First-principles data

Formula	Symmetry	System	Functional	Result	measured
Th₂MoC₂	P2₁/m	-	r2SCAN meta-GGA	calculated density 10.48 g/cm³; E_hull (compound itself excluded from the hull) 73 meV atom⁻¹; cohesive energy per atom 6.83 eV per atom; D(EF) 0.58 per eV per atom	-
WSeCl₃	C2/m	-	HSE06 hybrid DFT	theoretical direct gap Eg^dir 2.20 eV	-
MgGaIO₆	P312	-	r2SCAN+rVV10	atomic volume 10.8 Å3/atom	-
Fe₂Se₃S	P2₁	-	r2SCAN meta-GGA	modulus of elasticity in shear 114 GPa; Young modulus 264 GPa	-
Ti₂N₂ICl	P2/c	-	r2SCAN+rVV10	energy cost of exfoliation per unit area (ΔE_exf) 12.5 meV/Å²	-
CsTlAu2Br6	I-4m2	-	HSEsol	theoretical direct gap Eg^dir 1.01 eV; theoretical band-gap energy (incl. SOC) 0.96 eV; calculated density 6.16 g/cm³; E_hull (compound itself excluded from the hull) 22 meV atom⁻¹	-
layered LiNbO₂	-	at 16 gigapascals	PET-MAD-S 1.6 (machine-learned potential)	atomic volume 8.7 Å3/atom	LiNbO2 (P63/mmc) at ambient pressure: volume 9.66 Å³/atom (diffraction)
TlScS2	P63/mmc	-	r2SCAN meta-GGA	atomic volume 23.2 Å3/atom	-